Computed values

Task: estimate the HSE06 hybrid DFT result for MnAu₃Ga (P2₁/m) (spin-paired calculation).
Answer: cell volume per atom 16 Å3/atom

Task: estimate the derived from diffusion Monte Carlo on cohesion (with LDA's fixed nodes) and from the RPA on formation and cohesion (on r2SCAN's orbitals) result for TeSe (P1).
Answer: cohesive energy missed by the RPA 0.19 eV/atom

Q: What does r2SCAN+rVV10 give for Ge4P3 (R-3m)?
A: The N(EF) is 0.23 per eV per atom.

Q: What does r2SCAN meta-GGA give for ZrMoBN (Cmcm)?
A: The G is 192 GPa and the E is 471 GPa.

Task: estimate the DFT (PBEsol) result for neutral Al on the Ta site (site 2 of 3) in Zr₃Ta₃Al₂C₄ (P3m1) (36-atom cell, chemical potentials of the pure elements).
Answer: formation enthalpy 2.1 eV

Task: estimate the r2SCAN meta-GGA result for Ta₃B (P3̄m1).
Answer: magnetic moment 0.0 Bohr magnetons per atom

Task: estimate the HSE06 hybrid DFT result for Cs2HgI (Cmcm).
Answer: calculated band gap with SOC 0.00 eV

Q: What does r2SCAN with HSE06 band edges give for Mg replacing Y in double perovskite Ba₂YSbO₆ (Fm3̄m)?
A: The number of unpaired electrons in the +2 charge state is 1, the number of unpaired electrons in the +1 charge state is 0.00, the number of unpaired electrons in the 0 charge state is 1 and the number of unpaired electrons in the -1 charge state is 0.00.

Q: What does r2SCAN meta-GGA give for ordered Hf₂.₅Ti₀.₅In₂ (P4/mmm)?
A: The optical dielectric constant (real part, 633 nm) is 3.0 and the imaginary part of the dielectric constant at a wavelength of 633 nm is 17.

Q: What does r2SCAN meta-GGA give for Zr₆SiBi₂ (P6̄2m)?
A: The n(Bi 6p) per atom summed over filled states is 3.6 and the centre of gravity of the occupied Bi 6p states with respect to the Fermi energy is -3.82 eV.

Q: What does AM05 give for CdScAsS (R3m)?
A: The lowest zone-center optical phonon frequency (negative if imaginary) is 38.96 cm^-1.

Q: What does r2SCAN+U give for NASICON-type MnTi₄(PO₄)₆ (for T = 300 K)?
A: The lattice thermal conductivity is 1.8 W/(m·K), the κL (isotopically pure) is 1.8 W/(m·K), the lattice contribution to the thermal conductivity with 100 nm grains is 1.7 W/(m·K), the lattice thermal diffusivity is 0.87 mm²/s, the isochoric heat capacity per unit volume is 2.10 MJ/(m³ K) and the heat-capacity-weighted anharmonic linewidth-to-frequency ratio in percent is 3.8.

Task: estimate the r2SCAN+rVV10 result for CaYbPI (R3m).
Answer: ΔHf -1.6 eV/atom

Task: estimate the r2SCAN meta-GGA result for Rb₂K₂Zn₂SiGe (Amm2).
Answer: cell volume per atom 32 Å3/atom

Task: estimate the r2SCAN meta-GGA result for the (1 1 0) surface of Co₇Ga (Fm3̄m) (a half layer of Co termination above Co₃Ga).
Answer: specific surface energy 2.4 J/m²

Q: What does r2SCAN+rVV10 with HSE06 band edges give for the SrZrN₂(101̄4)/Rb₂PbCl₆(110) interface?
A: The valence-band offset (SrZrN₂ minus Rb₂PbCl₆) is 1.82 eV and the conduction-band offset (SrZrN₂ minus Rb₂PbCl₆) is 0.692 eV.

Q: What does r2SCAN meta-GGA give for HoPdIn (P6̄2m)?
A: The L* is 75, the CIELAB red-green coordinate a* is -2 and the CIE b* is -2.

Q: What does r2SCAN+rVV10 give for the Sb(0001)/MgI₂(0001) interface?
A: The shortest nearest-neighbour distance across the interface is 4.17 angstrom and the dipole-induced potential shift at the interface is 0.292 eV.

Task: estimate the DFT (PBEsol) result for SnSb₂As (Pmm2) (remark: doubtful: the cell and its end members may not have kept one structure).
Answer: ΔH_mix relative to SnSb₃ (Pmm2) and SnAs₃ (Pmm2) 12.75 meV atom⁻¹

Experiment gives TiNi3 (P63/mmc) a = 5.09, c = 8.29 Å (DO24).
Q: What does AM05 give for eta-TiNi₃?
A: The unit cell dimension a is 5.032 angstrom and the c lattice constant is 8.208 angstrom.

Task: estimate the r2SCAN meta-GGA result for LiInSi2N4 (I-4).
Answer: ΔHf -1.0 eV/atom

Q: What does r2SCAN+rVV10 give for Ag₂SbCl₈ (C2/m)?
A: The absorptive part of the interband relative permittivity at 0.5 eV is 0.03, the absorptive part of the interband relative permittivity at 0.75 eV is 4.5, the absorptive part of the interband relative permittivity at 1 eV is 9.7, the absorptive part of the interband relative permittivity at 1.25 eV is 4.1, the absorptive part of the interband relative permittivity at 1.5 eV is 1.6 and the absorptive part of the interband relative permittivity at 2 eV is 1.8.

Task: estimate the r2SCAN meta-GGA result for KLiUS₃ (Cmcm).
Answer: potassium electric field gradient (Vzz) 0.33 ×10²¹ V/m², electric field gradient asymmetry η at the potassium nucleus 0.92, magnitude of the K quadrupole coupling constant 0.475 MHz, highest NQR transition frequency for K 0.269 MHz, lithium electric field gradient (Vzz) 0.047 ×10²¹ V/m² and electric field gradient asymmetry η at the lithium nucleus 0.99

Task: estimate the r2SCAN+rVV10 result for CuRe₂O₈ (P1̄).
Answer: exfoliation energy 21.1 meV Å⁻², per-atom exfoliation energy 46 meV atom⁻¹ and monolayer ionization energy 8.05 eV

Task: estimate the rev-vdW-DF2 result for TiSn2NbSe3S5 (Pm).
Answer: ΔHf -0.8 eV/atom

Q: What does r2SCAN meta-GGA give for SrCaAu6 (Pm-3)?
A: The strontium electric field gradient (Vzz) is 0.00 ×10²¹ V/m² and the calcium electric field gradient (Vzz) is 0.00 ×10²¹ V/m².

Task: estimate the SCAN result for In₂Al₂NAs₃ (P3m1) (remark: doubtful: it includes the strain energy of another functional's geometry).
Answer: ΔHf -0.2 eV/atom

Task: estimate the r2SCAN meta-GGA result for LaNiSi (I4₁md).
Answer: n(La 5d) per atom summed over filled states 2.2, centre of gravity of the occupied La 5d states with respect to the Fermi energy -2.44 eV, n(La 4f) per atom summed over filled states 0.2, centre of gravity of the occupied La 4f states with respect to the Fermi energy -1.56 eV, n(Ni 3d) per atom summed over filled states 8.9 and centre of gravity of the occupied Ni 3d states with respect to the Fermi energy -1.89 eV

Task: estimate the rev-vdW-DF2 result for Bi₂SeTe₂ (R3m) (remark: doubtful: the gap is so narrow that the bands may be inverted).
Answer: average electron effective mass 0.09 m_0

Task: estimate the r2SCAN meta-GGA result for Cu₂ZnMnS₄ (I4̄2m) (for T = 300 K).
Answer: 50% thermal conductivity accumulation frequency 43 cm^-1 and 90% thermal conductivity accumulation frequency 79 cm^-1

In the lab, LuPd (Pm-3m) shows a volume of 20.04 Å³/atom (diffraction).
Q: What does BLYP give for CsCl-type LuPd?
A: The cell volume per atom is 21 Å3/atom.

Task: estimate the r2SCAN meta-GGA result for Ba6ZnIn5 (Cmmm).
Answer: optical dielectric constant (real part, 633 nm) -10 and imaginary part of the dielectric constant at a wavelength of 633 nm 17